Simulation summary

We ran DFT-r2SCAN on Ti5S8 (space group P-3m1) and found that its theoretical density is 3.46 g/cc, its energy relative to competing phases is 7 meV per atom, its cohesive energy (E_coh) is 5.22 eV per atom and its Fermi-level density of states is 0.56 per eV per atom. We ran RPBE on alpha-Li2O and found that its me* is 0.52 m_e. When Th2Tc3Ga (space group Cmcm) is calculated with DFT-r2SCAN, the theoretical density is 11.76 g/cc, the energy relative to competing phases is 22 meV per atom, the cohesive energy (E_coh) is 5.85 eV per atom and the Fermi-level density of states is 0.92 per eV per atom. We ran rSCAN on MgAg2Cd (space group Fm-3m) and found that its near-Fermi-level density of states (DOS, window half-width ≈ 0.2 eV) is 0.256 states/eV per atom and its average band velocity magnitude at EF is 14.17 10⁵ m/s. When zinc-blende ZnS (space group F-43m) (+1.5% biaxial strain in the (001) plane) is calculated with DFT-PBE, the volume per atom is 20.5 A^3/atom. In the lab, unstrained ZnS (F-43m) shows a volume of 19.84 Å³/atom (diffraction). When CsCu2S2 (space group I4/mmm) is calculated with r2SCAN+rVV10, the lowest plasma energy ħω_p over all polarisations is 1.12 eV, the solar absorptance αs (flat surface) is 72 %, the LSPR quality factor −ε′/ε″ (λ = 1064 nm) is 0.00, the R(1064 nm) is 52 %, the luminous transmittance in daylight (10 nm film) is 69 % and the ΔR between polarizations at 1064 nm is 62 points. When Pt2Ga3 (space group P-3m1) (same cell size and shape as Pt2Cu3) is calculated with DFT-PBEsol, the bulk resistivity at room temperature is 14.1 μΩ-cm. We ran DFT-PBEsol on ScSe (space group P63/mmc) (same cell size and shape as ScTe) and found that its mean nearest-neighbor separation is 2.908 Å and its average Se-site bond length (6 nearest neighbors) is 2.908 Å. When K4Li4Te3S (space group I4mm) is calculated with DFT-PBEsol, the formation energy per atom is -1.10 eV per atom. When NiFeBr2Cl2 (space group Imma) is calculated with r2SCAN+U, the formation energy per atom is -0.93 eV per atom. When NaSiO (space group P-3m1) is calculated with rev-vdW-DF2, the magnetization M is 0.00 μB per atom. We ran DFT-PBEsol on Ag3Sb (space group P-3m1) and found that its c-axis resistivity scaling figure of merit (ρ0λ) is 11.75 10⁻¹⁶ Ω m².